Compound	Symmetry	Theory	Result	measured
Ba$_{3}$Ga$_{2}$N$_{4}$	Pnna	r²SCAN	shear modulus G 31.8 GPa; Young's modulus 84.1 GPa; Poisson's ratio ν 0.32; ρ 6.16 g/cm³; bulk modulus 79.0 GPa; universal elastic anisotropy index 0.69	density 6.148 g/cm³ (orthorhombic, calculated from X-ray cell)
SrLa$_{2}$Nb$_{2}$WO$_{12}$	P2$_{1}$/c	r²SCAN	shear modulus G 31 GPa; Young's modulus 85 GPa	-
CoPt$_{4}$	I4/m	r²SCAN	shear modulus G 90.6 GPa; Young's modulus 242 GPa; Poisson's ratio ν 0.33; ρ 19 g/cm³; bulk modulus 242 GPa; universal elastic anisotropy index 0.38	-
magnesium tungstate (MgWO$_{4}$)	C2/c	r2SCAN+rVV10	shear modulus G 48.2 GPa; Young's modulus 116 GPa; Poisson's ratio ν 0.21; ρ 6.46 g/cm³; bulk modulus 41.7 GPa; universal elastic anisotropy index 3.0	MgWO4 (P2/c): density 6841 kg/m³, bulk modulus 144 GPa (single crystal, high-pressure single-crystal diffraction of Macavei and Schulz)
mcbirneyite (copper(II) orthovanadate)	-	r2SCAN+U+rVV10	shear modulus G 35 GPa; Young's modulus 92 GPa	-
ordered AlSb$_{0.75}$As$_{0.25}$	I$\bar{4}$2m	r²SCAN	shear modulus G 35 GPa; Young's modulus 88 GPa	-
β-sodium metavanadate	-	r2SCAN+rVV10	shear modulus G 24 GPa; Young's modulus 60 GPa	-
Zr$_{3}$N$_{2}$	R$\bar{3}$m	r²SCAN	shear modulus G 105 GPa; Young's modulus 267 GPa; Poisson's ratio ν 0.27; ρ 6.88 g/cm³; bulk modulus 196 GPa; universal elastic anisotropy index 0.98	-
Hg$_{3}$BeTe$_{4}$	P$\bar{4}$3m	r2SCAN+rVV10	shear modulus G 17.2 GPa; Young's modulus 46.1 GPa; Poisson's ratio ν 0.34; ρ 7.46 g/cm³; bulk modulus 47.1 GPa; universal elastic anisotropy index 0.84	-
Ca$_{3}$PbSe$_{4}$	Pmmm	r2SCAN+rVV10	shear modulus G 34 GPa; Young's modulus 84 GPa	-
HgSn$_{3}$SbP	P2$_{1}$/m	r2SCAN+rVV10	shear modulus G 14.7 GPa; Young's modulus 38.9 GPa; Poisson's ratio ν 0.33; ρ 7.26 g/cm³; bulk modulus 37.6 GPa; universal elastic anisotropy index 2.9	-
Cs$_{6}$CdBr$_{6}$Cl$_{2}$	Fm$\bar{3}$m	r2SCAN+rVV10	shear modulus G 6 GPa; Young's modulus 16 GPa	-